crystal & space group & case & measured & theory & remark & result \\
\hline
EuTl2 & P63/mmc & - & - & r2SCAN & - & dNN(Tl–Tl) 3.04 Å; nearest-neighbour Eu–Tl distance 3.35 Å \\
ordered Ba0.5Sr0.5PdRh2In4 & No. 10 & - & - & HSE06 & - & electronic DOS in a window of about ±0.4 eV centered on the Fermi energy 0.405 states/eV per atom \\
HRhS2 & No. 31 & - & - & TPSS & - & CBM effective mass 0.34 m_0 \\
B20 ruthenium monosilicide & - & -0.75% biaxial strain in the (111) plane & unstrained RuSi (P213): band gap 0.26 eV (electrical transport) & HSE06 & - & computed energy band gap 0.74 eV \\
Pmn21 Cu2HgSiSe4(110) on Fm-3m CaO(100) & - & - & - & r²SCAN+rVV10 with HSE06 band edges & - & valence-band offset (Cu2HgSiSe4 minus CaO) 1.09 eV; conduction-band offset (Cu2HgSiSe4 minus CaO) -3.19 eV \\
WRh3 & No. 194 & - & - & r2SCAN & without LO-TO splitting & highest optical phonon frequency at Γ 250 cm⁻¹ \\
YIrCu & No. 62 & - & - & r²SCAN+rVV10 & - & average volume per atom 17.9 A^3/atom \\
amorphous InGaZnO4 & - & N on O's site, mean over sites, Fermi level at the valence band's top, against N2 molecules and O2 molecules & - & r2SCAN & the same calculation in HSE06 failed its lab check; a learned potential made the glass & formation energy in charge state +1 3.85 eV; formation energy in charge state 0 4.57 eV; formation energy in charge state -1 5.48 eV \\
La2SnO & No. 129 & - & - & r²SCAN+rVV10 & metallic, and in good metals electrons carry most of the heat & K/G 2.17; vl 4.18 km s⁻¹; transverse speed of sound 2.23 km s⁻¹; mean sound speed 2.49 km s⁻¹; Debye characteristic temperature 250 K; minimum lattice contribution to the thermal conductivity 0.54 W/(m·K) \\
Mg2Ru3Ga5 & No. 15 & - & - & r2SCAN & - & nearest-neighbour Ru–Ga distance 2.47 Å; nearest-neighbour Mg–Ga distance 2.71 Å \\
ZnIrTaO6 & No. 102 & - & - & r2SCAN & - & density of states effective mass for electrons 9.0 m_0; effective density of states in the conduction band at 300 K 6.8e+20 cm⁻³; energy offset of the next same-spin conduction band 0.00 eV; hole eff. mass 3.4 m_0; hole density-of-states effective mass 6.3 m_0; valence band effective density of states Nv at 300 K 3.9e+20 cm⁻³ \\
Ni8Zn2Sn & C2/m & - & - & r2SCAN & - & spin contribution to the total magnetic moment with SOC 2.04 μB per formula unit \\
AlPbP & No. 156 & - & - & PBEsol & - & electronic DOS in a window of about ±0.2 eV centered on the Fermi energy 0.428 states/eV per atom \\
La2ZnBi4 & No. 115 & - & - & anisotropic Eliashberg theory in PBEsol, with spin-orbit coupling & - & anisotropic Eliashberg Tc with SOC 0.1 K \\
GdCo5P3 & No. 62 & - & - & r2SCAN & - & formation enthalpy -0.75 eV/atom \\
PrRh4Hg2B2 & No. 191 & - & - & r2SCAN & - & G 26 GPa; Young's modulus of elasticity 74 GPa \\
In2Ta3Cl9 & No. 12 & S_Cl, site 4g at 0 0.27 0, in the growth that favours it most & - & r²SCAN+rVV10 with HSE06 band edges & further charges may be stable & ΔEf(q = -1) with the Fermi energy at the VBM 0.74 eV \\
NaAlSi & P4/nmm & neutral Al-on-Na antisite, 24-atom cell, from the pure elements & - & PBEsol & - & energy of formation 1.29 eV \\
Na2YInI6 & R3 & neutral Na vacancy (site 1 of 2), 30-atom cell & - & r2SCAN & - & net μ_spin per cell 1 μB; maximum local spin moment 0.316 μB \\
CaRh4Sb2 & No. 136 & - & - & r2SCAN & - & spectral width of the hyperbolic regime 0.00 eV; mean ε2 over 800–2500 nm (interband only, no Drude term) 33 \\
Sr2Mg6RhIr & No. 225 & - & - & r2SCAN & - & electric field gradient (EFG) Vzz at strontium nuclei 0.00 ×10²¹ V/m²; electric field gradient (EFG) Vzz at magnesium nuclei -3.55 ×10²¹ V/m²; EFG asymmetry parameter η at the Mg site 0.00; magnitude of the Mg quadrupole coupling constant 17.1 MHz; max. NQR freq. (Mg) 5.13 MHz; electric field gradient (EFG) Vzz at rhodium nuclei 0.00 ×10²¹ V/m² \\
La11Pt4Ga9 & No. 65 & - & - & r2SCAN & - & average volume per atom 25.3 A^3/atom \\
strontium titanium trioxide & No. 74 & Ti 2p level, reference: titanium, in space group 194 & - & r2SCAN & - & electron binding energy with the valence band edge Ev taken as zero 455.41 eV; XPS chemical shift 1.61 eV; initial-state contribution to the binding energy shift -0.16 eV; final-state screening contribution to the chemical shift 1.77 eV \\
μ-Nb7Ni6 & - & - & - & r2SCAN & - & total magnetic moment per atom 0.09 Bohr magnetons per atom \\